{"formula": "α-SnS", "sg": "Pnma", "experiment": "Debye temperature = 270 K (orthorhombic, 80 K)", "xc": "PBE0", "characteristic Debye temperature Θ [K]": 219}
{"formula": "triclinic C15H10F6S2", "sg": "No. 2", "xc": "r2SCAN+rVV10", "VB1–VB2 splitting [eV]": 0.03}
{"formula": "TiNbAlC", "sg": "P63mc", "xc": "Meep, on r2SCAN", "wire grid polarizer contrast ratio at 365 nm [dB]": 33.4, "TM transmittance of the wire-grid polarizer at 365 nm [%]": 64}
{"formula": "hexagonal Hf2GaC", "sg": "No. 194", "xc": "r2SCAN+rVV10", "density ρ [g/cm3]": 11.33, "E_compound − E_competing phases [meV atom⁻¹]": 23, "cohesive energy E_c [eV/atom]": 6.89, "DOS at the Fermi level [per eV per atom]": 0.25}
{"formula": "monoclinic NdPO4", "experiment": "b = 6.956 Å (powder X-ray diffraction, on the paper's own axes)", "xc": "vdW-DF3-opt2", "unit-cell parameter a [angstrom]": 6.411, "b lattice parameter [angstrom]": 6.974, "cell parameter along the c axis [angstrom]": 8.146, "∠(a, c) [°]": 126.30}
{"formula": "orthorhombic LaMg2Al10", "sg": "No. 69", "xc": "DFT (r2SCAN)", "average La Bader charge [e]": 1.31, "average Mg Bader charge [e]": 1.48, "average Al Bader charge [e]": -0.43}
{"formula": "monoclinic MgCo3(P2O7)2", "sg": "No. 14", "xc": "hybrid DFT (HSE06)", "largest absolute integrated magnetization in any Co atomic sphere [μB]": 2.63}
{"formula": "orthorhombic Sc2W3O12", "case": "native W interstitial (W_i)", "xc": "hybrid DFT (HSE06)", "transition level ε(6+/5+) measured from the VBM [eV]": 0.44, "transition level ε(6+/5+) measured down from the CBM [eV]": 5.30, "transition level ε(2+/+) measured from the VBM [eV]": 3.80, "transition level ε(2+/+) measured down from the CBM [eV]": 1.94}
{"formula": "pyrite-type GeN2", "sg": "No. 205", "case": "N vacancy (V_N), host decomposition products as atomic reservoirs", "xc": "r2SCAN with HSE06 band edges", "E_f(q = -1, E_F = E_VBM) [eV]": 3.78, "E_f(q = -2, E_F = E_VBM) [eV]": 6.71, "E_f(q = -3, E_F = E_VBM) [eV]": 9.67}
{"formula": "SrPt2Al", "sg": "Pnma", "xc": "DFT (r2SCAN)", "width of the energy range where the principal components of Re ε differ in sign [eV]": 0.00, "absorptive part ε_2 of the interband dielectric function averaged from 800 to 2500 nm": 33}
{"formula": "tetragonal ordered Ga0.4Al0.6Bi", "sg": "No. 119", "xc": "hybrid DFT (HSE06)", "volume per atom [Å³ per atom]": 32.1}
{"formula": "tetragonal Ti2Ru3Al", "sg": "No. 123", "case": "(001) biaxial strain, ε = +2.4%", "xc": "DFT (r2SCAN)", "strain perpendicular to the (001) plane [%]": -1.396}
{"formula": "AuIrS4", "sg": "P2/m", "xc": "DFT (r2SCAN)", "Pugh's ratio B/G": 1.39, "longitudinal wave velocity [km s⁻¹]": 4.23, "v_t [km s⁻¹]": 2.57, "mean sound velocity v_m [km s⁻¹]": 2.84, "characteristic Debye temperature Θ [K]": 317, "minimum phonon thermal conductivity [W m-1 K-1]": 0.73}
{"formula": "tetragonal La4Si2O7S3", "sg": "No. 141", "xc": "hybrid DFT (HSE06)", "calculated minimum direct energy gap [eV]": 3.74, "calculated band-gap energy (incl. SOC) [eV]": 3.75}
{"formula": "Im-3m W(111) on F-43m ZnS(111)A, fit 2", "xc": "r2SCAN+rVV10", "shortest interatomic distance across the interface [angstrom]": 2.36, "interfacial dipole [eV]": 0.835}
{"formula": "cubic TiGe", "sg": "No. 198", "xc": "PBEsol+DMFT", "largest long-lived d-shell local moment in the paramagnetic state [μB]": 0.195, "largest unscreened (instantaneous) d-shell local moment [μB]": 1.642, "quasiparticle mass enhancement factor m*/m_b": 1.181}
{"formula": "orthorhombic Ba3SrBi2S", "sg": "No. 71", "xc": "r2SCAN+rVV10 shifted to the HSE06 gap", "refractive index n along [100] at λ = 589 nm": 3.72, "refractive index n along [010] at λ = 589 nm": 3.58, "refractive index n in the crystallographic c direction at λ = 589 nm": 3.67}
{"formula": "orthorhombic TiAs2O5", "sg": "No. 60", "xc": "hybrid DFT (HSE06)", "calculated minimum direct energy gap [eV]": 2.53, "calculated band-gap energy (incl. SOC) [eV]": 2.53, "density ρ [g/cm3]": 4.43, "E_compound − E_competing phases [meV atom⁻¹]": 83}
{"formula": "orthorhombic Ti3Sn", "sg": "No. 63", "xc": "DFT (r2SCAN)", "remark": "without LO-TO splitting", "highest phonon wavenumber at q = 0 (without LO–TO splitting) [cm^-1]": 269}
{"formula": "tetragonal Hf2Pt9Sb", "sg": "No. 123", "xc": "DFT (r2SCAN)", "Hf–Pt nearest-neighbor distance [angstrom]": 2.81, "first-neighbor distance r(Pt–Pt) [angstrom]": 2.81, "Pt–Sb nearest-neighbor distance [angstrom]": 2.84}
{"formula": "Li2O2", "sg": "P-6m2", "xc": "DFT (r2SCAN)", "VB1–VB2 splitting [eV]": 0.00}
{"formula": "monoclinic C15H17NO3", "sg": "No. 4", "xc": "r2SCAN+rVV10", "formation energy relative to the convex hull [meV atom⁻¹]": 255, "cohesive energy E_c [eV/atom]": 4.81, "density ρ [g/cm3]": 1.42}
{"formula": "Y2Ni3ZnSn4", "sg": "P-4m2", "xc": "DFT (r2SCAN)", "plasma energy [eV]": 4.64, "Fermi velocity v_F (rms) [×10⁵ m/s]": 6.67, "bulk resistivity × electron mean free path [×10⁻¹⁶ Ω m²]": 15.6, "ħω_p,min [eV]": 4.00, "Drude plasma energy (maximum over directions) [eV]": 4.93, "resistivity × MFP along the best axis [×10⁻¹⁶ Ω m²]": 13.7}
{"formula": "trigonal TlMnScBr6", "sg": "No. 163", "xc": "hybrid DFT (HSE06)", "largest absolute integrated magnetization in any Mn atomic sphere [μB]": 4.56}
{"formula": "orthorhombic ordered ZnTe0.8S0.2", "sg": "No. 44", "xc": "r2SCAN+rVV10", "formation energy relative to the convex hull [meV atom⁻¹]": 30, "cohesive energy E_c [eV/atom]": 2.74, "density ρ [g/cm3]": 5.52, "SOC-corrected formation energy [eV/atom]": -0.585}
{"formula": "tetragonal BaLa2Au", "sg": "No. 99", "xc": "PET-MAD-S 1.6 (machine-learned potential)", "lowest zone-centre optic mode frequency (negative when imaginary) [cm^-1]": 45.38}
{"formula": "amorphous 42HfO2-30ZrO2-28TiO2 (mol%)", "xc": "DFT (r2SCAN)", "remark": "a learned potential made the glass", "static relative permittivity": 24.927}
{"formula": "Sc2Se2Te", "sg": "Immm", "xc": "DFT (LDA)", "hole eff. mass (directional harmonic avg.) [m₀]": 0.224}
{"formula": "Ca4AgAl", "sg": "P4/mmm", "xc": "DFT (r2SCAN)", "ε_2^inter(0.5 eV)": 55, "ε_2^inter(0.75 eV)": 27, "ε_2^inter(1 eV)": 20, "ε_2^inter(1.25 eV)": 22, "ε_2^inter(1.5 eV)": 13, "ε_2^inter(2 eV)": 5.9}
{"formula": "tetragonal Zr2Ni9Zn", "sg": "No. 123", "xc": "DFT (r2SCAN)", "11 component of the elastic stiffness tensor in Voigt notation [GPa]": 273, "12 component of the elastic stiffness tensor in Voigt notation [GPa]": 139, "13 component of the elastic stiffness tensor in Voigt notation [GPa]": 153, "33 component of the elastic stiffness tensor in Voigt notation [GPa]": 254, "44 component of the elastic stiffness tensor in Voigt notation [GPa]": 111, "66 component of the elastic stiffness tensor in Voigt notation [GPa]": 103}
{"formula": "Mg2AlSbO6", "sg": "R3", "case": "electrons", "xc": "r2SCAN + SOC", "maximum S²σ/τ at 300 K [×10¹⁰ W/(m K² s)]": 2.6, "maximum S²σ/τ at 600 K [×10¹⁰ W/(m K² s)]": 7.2, "maximum S²σ/τ at 900 K [×10¹⁰ W/(m K² s)]": 13}
{"formula": "triclinic SrZnSn(PO4)2", "sg": "No. 2", "xc": "DFT (r2SCAN)", "CBM effective mass [m₀]": 2.40}